First-principles data

Formula & Space group & System & Functional & Remark & Result & measured \\
\hline
monoclinic C$_2$H$_{12}$Al$_2$N$_2$ & P2$_1$/c, monoclinic & - & r²SCAN+D3(BJ) & - & mean electron effective mass 1.00 electron masses & - \\
h-BN & P63/mmc & - & HSE06+BSE & - & binding energy of the lowest direct exciton 0.802 eV; energy of the lowest bright exciton 5.215 eV; refractive index at 589 nm with excitons 2.178 & exciton binding energy 130 meV (hexagonal), refractive index 1.8 (hexagonal) \\
hexagonal Ti$_4$AlCN$_2$ & P6$_3$/mmc, hexagonal & - & r2SCAN & - & resistivity at 300 K 97.0 μΩ cm & - \\
VNi6Rh2 & C2/m & - & r2SCAN & - & field gradient Vzz (V) 2.09 ×10²¹ V/m²; field gradient's asymmetry (V) 0.16; quadrupole coupling size (V) 2.63 MHz; highest NQR line (V) 0.562 MHz; field gradient Vzz (Rh) -4.29 ×10²¹ V/m²; field gradient's asymmetry (Rh) 0.13 & - \\
tetragonal Cu$_2$S & P4$_3$2$_1$2, tetragonal & - & r2SCAN & - & volume 14.5 Å³ per atom & volume 15.02 Å³/atom (diffraction) \\
orthorhombic LiSb$_3$O$_4$Cl$_2$ & Amm2, orthorhombic & (110) surface plane, 5.6 Å slab & SevenNet-0 (machine-learned potential) & doubtful: the cell's symmetry or starting geometry may have kept it from a lower structure & surface energy 0.33 J/m² & - \\
monoclinic BaCuAs$_2$O$_7$ & P2$_1$/c, monoclinic & - & HSE06 & - & calculated least direct gap 4.38 eV & - \\
monoclinic Sr$_2$AuAsO$_6$ & C2/m, monoclinic & - & mBJ & - & calculated band gap 2.55 eV & - \\
CdI2-type GeI$_2$ & P$\bar{3}$m1, trigonal & - & r²SCAN+rVV10 & - & lowest optical phonon at the zone centre (negative if imaginary) 59.97 cm⁻¹ & - \\
Au6Cu3Ga2 & P-1 & neutral Au-on-Ga antisite, 33-atom cell & LDA & - & density of states within about 0.4 eV of the Fermi level 0.281 states/eV per atom & - \\
BaScAgSe3 & P21/m & - & SCAN0 & - & calculated smallest direct gap 2.515 eV & - \\
KGaTe2 & I4/mcm & - & DD-RSH-CAM with spin-orbit coupling & - & calculated band gap 1.66 eV & - \\
BaPt2Sn2 & P21/m & (010) surface, ending in BaPt2Sn2 over BaPt2Sn2 & r2SCAN & - & work function 3.69 eV & - \\
Sr2MgAg3Sn4 & P-4m2 & - & r2SCAN & - & interband ε2 (0.5 eV) 53; interband ε2 (0.75 eV) 28; interband ε2 (1 eV) 23; interband ε2 (1.25 eV) 16; interband ε2 (1.5 eV) 11; interband ε2 (2 eV) 10 & - \\
Sc6IrBi2 & P-62m & - & r2SCAN & - & volume 23.3 Å³ per atom & - \\
tetragonal Ba$_2$Zn$_3$InGe$_4$ & P$\bar{4}$m2, tetragonal & - & r2SCAN & - & mean Bader basin volume (Ba) 26.1 Å³; mean Bader basin volume (Zn) 17.3 Å³; mean Bader basin volume (In) 22.6 Å³; mean Bader basin volume (Ge) 25.3 Å³ & - \\